compound  space group  case  functional  remark  V/N [Å³/atom]  experimental value
VRuSi  F-43m  -  DFT (LDA)  -  14.8  -
Li3V3NbO8  C2/m  -3% biaxial strain in the (001) plane  DFT-PBEsol  -  9.1  -
CSi3  P3m1  -  GFN1-xTB (tight binding)  -  16.3  -
Mg2I3  P-31m  -  r2SCAN+rVV10  -  36.9  -
PbGeS2  Pmc21  -  r2SCAN+rVV10  -  23.1  -
GaAlAs2  P-3m1  -  GFN1-xTB (tight binding)  doubtful: it relaxed to a cell whose proportions differ from the given one's by over 8%  18.3  -
CuLiS  Cmme  -  hybrid DFT (HSE06)  -  17.3  -
NaCl-type potassium iodide  -  -  DFT-PBEsol  -  43.2  volume 43.78 Å³/atom (diffraction)